Computed values

compound  space group  functional  average volume per atom [Å3/atom]  measured
Ta2SnO6  C2/c  r2SCAN+D3(BJ)-ATM  12.9  Ta2SnO6 (Cc): volume 12.85 Å³/atom (diffraction)
Ga2SnTe  I-42d  r2SCAN+rVV10  29.6  -
CoRuGaGe  F-43m  r2SCAN meta-GGA  12.8  -
AgIn2PSe2  I-4m2  PET-OMat-S (machine-learned potential)  28.1  -